Calculated properties

Within HSE06 hybrid DFT, Cr1 O6 Sc2 V1 [R3] is found to have a calculated min. direct gap of 3.18 eV.
As2 O3 [P2_1] was studied in HSE06 hybrid DFT, where its calculated min. direct gap equals 4.43 eV. As measured, As2 O3 (monoclinic, P21/c) has a band gap of 4.0 eV.
In2 Li2 S6 Si1 [Cc] (structure relaxed at the r²SCAN level) was studied in r2SCAN0, where its calculated min. direct gap equals 4.22 eV. In the lab, In2 Li2 S6 Si1 (Cc) shows a band gap of 3.61 eV (powder).
F5 Mo1 O1 Tl2 [I4mm] was studied in HSE06 hybrid DFT, where its calculated min. direct gap equals 3.24 eV.
Within HSE06 hybrid DFT, Am2 Be2 Ge1 O7 [P-42_1m] is found to have a calculated min. direct gap of 3.15 eV.
ordered Rb0.625K0.375H [R-3m] was studied in HSE06 hybrid DFT, where its calculated min. direct gap equals 3.98 eV and its calculated band gap including spin-orbit coupling equals 3.97 eV.
Cr2 Rb2 S1 Te2 [P2/m] was studied in HSE06 hybrid DFT, where its calculated min. direct gap equals 1.57 eV.
skutterudite IrSb3 was studied in r2SCAN+rVV10, where its calculated min. direct gap equals 0.41 eV.
Within HSE06 hybrid DFT, Ba1 Na2 O7 U2 [I4/mmm] is found to have a calculated min. direct gap of 3.84 eV.
Within HSE06 hybrid DFT, α-quartz SiO2 is found to have a calculated min. direct gap of 8.01 eV, a density of 2.55 g/cm3 and an energy above the convex hull of competing phases of 9 meV per atom. Measurements on SiO2 (P3221) find a density of 2.65 g/cm³ (α-quartz (low quartz)). Measurements on SiO2 (P42/mnm) find an optical gap of 8.75 eV (single crystal, 290 K, optical absorption threshold).
F6 K1 Li1 Ti1 [P312] was studied in HSE06 hybrid DFT, where its calculated min. direct gap equals 7.35 eV.
Cr1 Cs1 I3 [Pbcn] was studied in HSE06 hybrid DFT, where its calculated min. direct gap equals 2.33 eV and its calculated band gap including spin-orbit coupling equals 2.23 eV.
Ca1 Pa1 S6 U1 [P-31c] was studied in HSE06 hybrid DFT, where its calculated min. direct gap equals 2.32 eV.
Within HSE06 hybrid DFT, GaSbO4 [Cmmm] is found to have a calculated min. direct gap of 3.16 eV, a density of 6.58 g/cm3 and an energy above the convex hull of competing phases of -99 meV per atom. In the lab, GaSbO4 (tetragonal, P42/mnm) shows a density of 6.57 g/cm³ (powder, from lattice parameters, X-ray density).
SrCu2GeS4 [P3221] was studied in HSE06 hybrid DFT, where its calculated min. direct gap equals 2.45 eV and its calculated band gap including spin-orbit coupling equals 2.37 eV. In the lab, SrCu2GeS4 (trigonal) shows a band gap of 2.8 eV.
Within HSE06 hybrid DFT, Mn1 Na2 O2 [C2/c] is found to have a calculated min. direct gap of 2.34 eV.
LiCaGdS3 [C2/m] was studied in r2SCAN meta-GGA, where its calculated min. direct gap equals 2.11 eV.
Within HSE06 hybrid DFT, ordered In1.75Ga0.25O3 [C2/c] is found to have a calculated min. direct gap of 2.69 eV.
Within HSE06 hybrid DFT, Br3 I1 Mg1 Rb2 [Immm] is found to have a calculated min. direct gap of 4.80 eV, a calculated band gap including spin-orbit coupling of 4.31 eV and a calculated minimum direct band gap with spin-orbit coupling of 4.59 eV.
Within HSE06 hybrid DFT, Co1 H1 Na1 O7 P2 [P1] is found to have a calculated min. direct gap of 5.05 eV.
Br2 La2 Pb1 [P-3m1] was studied in HSE06 hybrid DFT, where its calculated min. direct gap equals 0.82 eV and its calculated band gap including spin-orbit coupling equals 0.16 eV.
ordered Hf0.5Ti0.5O2 [I4_1/amd] was studied in PBE0, where its calculated min. direct gap equals 6.13 eV, its calculated band gap including spin-orbit coupling equals 6.13 eV, its density equals 6.64 g/cm3 and its energy above the convex hull of competing phases equals 102 meV per atom. As measured, Hf0.5Ti0.5O2 (Pbcn) has a density of 7.21 g/cm³. As measured, Hf0.5Ti0.5O2 (orthorhombic, Pbcn) has an optical gap of 3.42 eV (nanostructure, nanocrystalline sputtered film, allowed indirect transition, optical transmission).
Within HSE06 hybrid DFT, Na1 O3 Pu1 [Pnma] is found to have a calculated min. direct gap of 1.94 eV.
Within HSE06 hybrid DFT, Cr3 Na3 Se8 U1 [R-3m] is found to have a calculated min. direct gap of 1.55 eV.
Within HSE06 hybrid DFT, Li4 O4 Ti1 [Cmcm] is found to have a calculated min. direct gap of 6.54 eV.
Within r2SCAN+rVV10, C13H18N2O4 [P-1] is found to have a calculated min. direct gap of 3.56 eV.
Within HSE06 hybrid DFT, Cu1 F6 Na2 Zn1 [P2_1/c] is found to have a calculated min. direct gap of 4.10 eV.
Within HSE06 hybrid DFT, As1 Ca1 O1 Sc1 [Pmma] is found to have a calculated min. direct gap of 0.60 eV, a calculated band gap including spin-orbit coupling of 0.46 eV and a calculated minimum direct band gap with spin-orbit coupling of 0.58 eV.
C22H32N2NiO10 [P1] was studied in HSE06 hybrid DFT, where its calculated min. direct gap equals 4.55 eV.
Cd1 Cr1 In1 O4 [Imma] was studied in HSE06 hybrid DFT, where its calculated min. direct gap equals 2.92 eV.
Al2TiCl8 [C2/c] was studied in HSE06 hybrid DFT, where its calculated min. direct gap equals 3.12 eV.
Within HSE06 hybrid DFT, ZnTiSb2O6 [P1] is found to have a calculated min. direct gap of 3.88 eV, a calculated band gap including spin-orbit coupling of 3.78 eV and a calculated minimum direct band gap with spin-orbit coupling of 3.86 eV.